DFT results

rhombohedral HfS₂ (space group R3̄m) was studied in HSE06+D3(BJ), where its theoretical direct band gap equals 2.947 eV.

Experiment gives MnSe (F-43m) a band gap of 3.4 eV (film). MnSe (space group P-3m1) was studied in DFT-HSE06, where its theoretical direct band gap equals 2.764 eV, its highest spin moment of any atom equals 4.417 μ_B and its median optical excitation energy equals 6.345 eV.

In the lab, unstrained Ag2GeS3 (Cmc21) shows a smallest direct gap of 2.13 eV (powder, UV-vis diffuse reflectance). monoclinic Ag₂GeS₃ (space group Cc) ((010) biaxial strain, ε_∥ = +1%, ε_⊥ = 0) was studied in HSE03, where its theoretical direct band gap equals 1.354 eV.

orthorhombic BeSiN2 (space group Pna21) (-1% biaxial strain in the (010) plane) was studied in DFT (LDA), where its theoretical direct band gap equals 5.157 eV.

LiZrRhSi (space group F-43m) was studied in WC, where its theoretical direct band gap equals 1.910 eV.

triclinic RbVOBr₃Cl (space group P1) was studied in TM, where its theoretical direct band gap equals 1.054 eV.

BaSrScSbO6 (space group R3) was studied in DFT-PBEsol, where its theoretical direct band gap equals 3.657 eV.

Within r2SCANh, hexagonal SiHBr₃ (space group P6₃) (P = 2 GPa) is found to have a theoretical direct band gap of 5.867 eV.

Within DFT-HSE06, the (010) surface plane of triclinic InGa₃PAs₃ (space group P1) (d_slab = 4.0 Å) is found to have a theoretical direct band gap of 2.519 eV.

Rb2PbSe2 (space group Ibam) (on the lattice of Rb2PbTe2) was studied in LAK, where its theoretical direct band gap equals 1.848 eV.

Measurements on Mg0.25Zn0.75S (alloy, P63mc) find a band gap of 3.95 eV (film, 300 K, optical transmission). Within PBEsol+U, monoclinic ordered Mg₀.₂₅Zn₀.₇₅S (space group Pm) is found to have a theoretical direct band gap of 2.642 eV.

monoclinic Rb₂AgTlF₆ (space group C2/m) (uniaxial strain ε = +1% along [100]) was studied in DFT-HSE06, where its theoretical direct band gap equals 2.671 eV, its strain energy equals 0.106 meV/atom and its uniaxial stress (tension positive) equals 0.290 GPa.

orthorhombic In₃AlAsP₃ (space group Pmm2) was studied in r2SCAN0+SOC, where its theoretical direct band gap equals 2.652 eV.

Within GW (G₀W₀@r2SCAN), monoclinic K₂HfCl₂I₄ (space group C2/m) ([001] axis strained by +2.4%, remaining dimensions unchanged) is found to have a theoretical direct band gap of 4.421 eV.

orthorhombic CsRb₃P₂Br₁₀ (space group Pmm2) was studied in DD-PBE0, where its theoretical direct band gap equals 4.370 eV.

Within mBJ, Zn4GaAlO7 (space group P63/mmc) (on the lattice of Zn4InAlO7) is found to have a theoretical direct band gap of 2.747 eV.

Within r2SCAN50, triclinic BiSe₂ (space group P1̄) is found to have a theoretical direct band gap of 2.921 eV.

Within DFT-HSE06, BaNiO2 (space group Cmcm) is found to have a theoretical direct band gap of 2.829 eV.

Within DFT-HSE06, trigonal Sc₅YO₉ (space group P3m1) is found to have a theoretical direct band gap of 5.563 eV.

tetragonal SnGe₂SiSe₈ (space group P4̄) ((100) biaxial strain, ε = +0.5%) was studied in WC, where its theoretical direct band gap equals 1.759 eV.

Within PBEsol+D3(BJ), trigonal SeP₂O₆F₂ (space group P3̄) is found to have a theoretical direct band gap of 4.020 eV.

hexagonal LiICl₂ (space group P6₃/mmc) (P = 2 GPa) was studied in N12-SX, where its theoretical direct band gap equals 1.833 eV, its hole conductivity effective mass (directional harmonic mean) equals 0.801 m_e and its median optical excitation energy equals 9.125 eV.

As measured, CdP4 (P21/c) has a band gap of 0.91 eV. monoclinic CdP₄ (space group P2₁/c) was studied in DFT-HSE06, where its theoretical direct band gap equals 1.248 eV.

monoclinic Mg₂AgGaSeO₃ (space group Cm) was studied in evGW@r2SCAN, where its theoretical direct band gap equals 2.950 eV.